First-principles data

compound & space group & case & method & remark & result & observed \\
\hline
(101)-oriented AlNiY surface & Pnma, no. 62 & - & RPBE & - & adsorption energy of whole N2 in RPBE -0.73 eV & - \\
LiSi3Sr2 & Fddd, no. 70 & - & r2SCAN with spin–orbit coupling & The undoped crystal's own electrons and holes change the coefficient by 10 μV/K or more up to 10²⁰ per cm³ at 300 K, up to 10²⁰ at 600 K and up to 10²¹ at 900 K, and the second set's often at heavier doping and lower temperature too. Those values, of which some even have their sign reversed, hang on the gap, and on giving electrons and holes the same relaxation time. r2SCAN usually makes a gap too narrow. HSE06 gives these bands no gap & undoped conductivity over relaxation time (c, 300 K) 1.3 ×10¹⁸ per Ω m s; undoped conductivity over relaxation time (c, 600 K) 3.7 ×10¹⁸ per Ω m s; undoped conductivity over relaxation time (c, 900 K) 6.3 ×10¹⁸ per Ω m s & - \\
C6H6I2N2O & P-1, no. 2 & - & r2SCAN+rVV10 & - & bulk modulus 15 GPa & - \\
ordered Hg0.25Zn0.75S0.25Te0.75 & R3m, no. 160 & - & Stillinger-Weber (force field) & - & lowest optical phonon at the zone centre (negative if imaginary) 35.21 cm⁻¹ & - \\
YbBiCl6 & C2 & - & r2SCAN+rVV10 & - & elastic constant (C11) 26.9 GPa; elastic constant (C12) 14.7 GPa; elastic constant (C13) 4.7 GPa; elastic constant (C22) 27.7 GPa; elastic constant (C23) 4.2 GPa; elastic constant (C33) 16.2 GPa & - \\
Ir2Mg2Sn & Immm, no. 71 & - & r2SCAN & - & field gradient Vzz (Mg) -1.23 ×10²¹ V/m²; field gradient's asymmetry (Mg) 0.73; quadrupole coupling size (Mg) 5.93 MHz; highest NQR line (Mg) 1.64 MHz; field gradient Vzz (Sn) 41.0 ×10²¹ V/m²; field gradient's asymmetry (Sn) 0.57 & - \\
Rb4S4V & P4_2/nmc, no. 137 & - & r2SCAN+rVV10 & - & field gradient Vzz (Rb) 2.77 ×10²¹ V/m²; field gradient's asymmetry (Rb) 0.31; quadrupole coupling size (Rb) 8.94 MHz; highest NQR line (Rb) 4.54 MHz; field gradient Vzz (V) -6.39 ×10²¹ V/m²; field gradient's asymmetry (V) 0.00 & - \\
zinc-blende Si0.5Ge0.5 & - & substitutional B on the Si site neighboring substitutional B on the Si site (B_Si–B_Si), long-range-ordered alloy & HSE06 & B_Si–B_Si(-2) can rearrange into a lower defect; B_Si(-1) can rearrange into a lower defect & binding energy (positive if they attract) (B_Si(-1) + B_Si(-1) → B_Si–B_Si(-2)) -0.39 eV & - \\
Pb5ZrTi4O15 & Cmm2 & Eu on Pb's site, site 4e at 0 0.2 -0.01 & r2SCAN with HSE06 band edges & - & transition level above valence band (+1/0) 1.62 eV; transition level below conduction band (+1/0) 1.59 eV & - \\
monoclinic Gd2O6W & - & - & r2SCAN & - & electron density of states mass 6.7 m_e; effective density of conduction states at 300 K 4.4e+20 per cm³; distance to the next conduction band of its spin 0.04 eV; hole mass 2.9 m_e; hole density of states mass 6.2 m_e; effective density of valence states at 300 K 3.9e+20 per cm³ & - \\
GeSe4Sr2 & Ama2, no. 40 & vacant Sr site (Vac_Sr), on the 4b lattice site at 0.25, 0.19, 0.45 & r2SCAN+rVV10 with HSE06 band edges & further charges may be stable & unpaired electrons (charge +2) 0.00; unpaired electrons (charge 0) 0.00; unpaired electrons (charge -1) 1; unpaired electrons (charge -2) 0.00 & - \\
AlNaSe2 & I4/mcm, no. 140 & electrons in the conduction band & r2SCAN with spin–orbit coupling & - & highest power factor over relaxation time (with a coefficient of at least 100 microvolt per K, 600 K) 5.2 ×10¹⁰ W/(m K² s); highest power factor over relaxation time (with a coefficient of at least 100 microvolt per K, 900 K) 12 ×10¹⁰ W/(m K² s) & - \\
Mn2Zr & P6_3/mmc, no. 194 & - & r2SCAN & - & field gradient Vzz (Zr) -1.51 ×10²¹ V/m²; field gradient's asymmetry (Zr) 0.47; quadrupole coupling size (Zr) 6.45 MHz; highest NQR line (Zr) 1.86 MHz & - \\
fcc Pd(111)/monoclinic MoO2(010) interface, coincidence cell 4 & - & - & r2SCAN+rVV10 & - & work of separation 1.42 J/m²; shortest distance across 2.03 Å; contact potential -0.708 eV & - \\
L12 VIr3(100)/cubic NdSe(100) interface & - & - & r2SCAN+rVV10 & - & work of separation 2.73 J/m²; shortest distance across 2.87 Å; contact potential 2.56 eV & - \\
As2CsO8Pa & P-3m1, no. 164 & - & HSE06 & - & calculated least direct gap 4.71 eV; calculated band gap with spin-orbit coupling 4.57 eV; calculated least direct gap with spin-orbit coupling 4.57 eV & - \\
Ag2CuF4 & Cmce, no. 64 & under biaxial strain of +1% in the (001) plane, other dimensions fixed & r2SCAN & - & hole mass (harmonic mean over directions) 1.776 m_e; largest spin moment on one atom 0.716 μB; energy relative to the unstrained cell 0.757 meV/atom; mean in-plane stress, positive in tension 1.334 GPa & - \\
w-boron monoarsenide & - & P = 16 GPa & r2SCAN & - & calculated smallest direct gap 2.883 eV & BAs (zinc blende, F-43m) at ambient pressure: smallest direct gap 4.12 eV (300 K, spectroscopic ellipsometry) \\
Pm-3m PdCu3(100) on C2/c YNbO4(010) & - & - & r2SCAN+rVV10 & - & shortest distance across 2.02 Å; interface dipole 0.72 eV & - \\
Sc4AsSe2S & P2/m & - & r2SCAN & - & plasma frequency 3.96 eV; rms Fermi velocity 5.02 ×10⁵ m/s; resistivity times mean free path 16.7 ×10⁻¹⁶ Ω m²; lowest plasma frequency 3.31 eV; highest plasma frequency 4.27 eV; resistivity times mean free path along best axis 14.5 ×10⁻¹⁶ Ω m² & - \\
FePV & Pnma, no. 62 & - & r2SCAN & - & energy given off on taking up solid S 1.41 eV per S atom; mass that the first step takes up as S 23.3 % & - \\
ordered TiGe0.25Si0.75 & P2_1/m, no. 11 & - & r2SCAN & - & mean interband ε2 from 800 to 2500 nm 40 & - \\
As2GeTe4 & R-3m, no. 166 & Te 3d core-level photoemission, reference: NiTe2, in space group 164 & r2SCAN & - & binding energy from the valence band top 572.62 eV; binding energy shift 0.00 eV; initial state part of the shift -0.20 eV; screening part of the shift 0.20 eV & - \\
La2PtCu & Amm2 & - & r2SCAN & - & volume 25.3 Å³/atom & - \\